Calculated properties

According to optB86b-vdW, 1T-chromium ditelluride in P3̄m1 has a vL of 3.16 km s⁻¹, a transverse sound velocity vt of 1.71 km s⁻¹ and a Debye temperature of 190 K.

As measured, In (I4/mmm) has a longitudinal speed of sound of 2.56 km/s (polycrystal, 293 K), a transverse speed of sound of 710 m/s (A6 (tetragonal)) and a Debye temperature of 108 K. According to DFT (PBEsol), In in I4/mmm has a vL of 2.75 km s⁻¹, a transverse sound velocity vt of 1.06 km s⁻¹ and a Debye temperature of 119 K.

According to r2SCAN+U+rVV10, FeTe₂O₅Br in P2₁/c has a vL of 3.54 km s⁻¹, a transverse sound velocity vt of 1.91 km s⁻¹ and a Debye temperature of 238 K.

At the r2SCAN+rVV10 level, non-crystalline Si–B–Ca–O–N (26.2 at.% Si, 11.8 at.% B, 4.2 at.% Ca, 24.2 at.% O and 33.5 at.% N) (remark: a learned potential made the glass) shows a vL of 7.89 km s⁻¹ and a transverse speed of sound of 4.47 km s⁻¹.

Measurements on ZrCoSb (F-43m) find a longitudinal speed of sound of 5.488 km/s (half-Heusler, ceramic), a transverse speed of sound of 3.12 km/s (give or take 0.22, at room temperature, by ultrasonic pulse-echo, on a polycrystal) and a Debye temperature of 392 K (polycrystal, from elastic constants, from speeds of sound). At the DFT (PBEsol) level, half-Heusler ZrCoSb in F4̄3m shows a vL of 5.65 km s⁻¹, a transverse sound velocity vt of 3.22 km s⁻¹ and a Debye temperature of 403 K.

According to r2SCAN+rVV10, non-crystalline Si–B–O–N (30.1 at.% Si, 10 at.% B, 29.4 at.% O and 30.6 at.% N) (remark: a learned potential made the glass) has a vL of 8.04 km s⁻¹ and a transverse speed of sound of 4.66 km s⁻¹.

Experimentally, Ni2ZrSn (Fm-3m) has a Debye temperature of 318 K (Heusler). According to r2SCAN+D3, Ni2ZrSn in Fm-3m has a vL of 5.22 km s⁻¹, a transverse sound velocity vt of 2.53 km s⁻¹ and a Debye temperature of 338 K.

According to BEEF-vdW, Ce₃Pd₃Bi₄ in I4̄3d has a vL of 3.27 km s⁻¹, a transverse sound velocity vt of 1.70 km s⁻¹ and a Debye temperature of 190 K.

When Co2Al5 (P63/mmc) is measured, the Debye temperature is 601 K (single crystal, calorimetric, relaxation calorimetry). According to optB86b-vdW, Co₂Al₅ in P6₃/mmc has a vL of 7.47 km s⁻¹, a transverse sound velocity vt of 4.42 km s⁻¹ and a Debye temperature of 609 K.

Experiment gives TlGaTe2 (I4/mcm) a Debye temperature of 155 K (TlSe type). According to rev-vdW-DF2, TlGaTe₂ (thallium gallium telluride) in I4/mcm has a vL of 2.56 km s⁻¹, a transverse sound velocity vt of 1.46 km s⁻¹ and a Debye temperature of 153 K.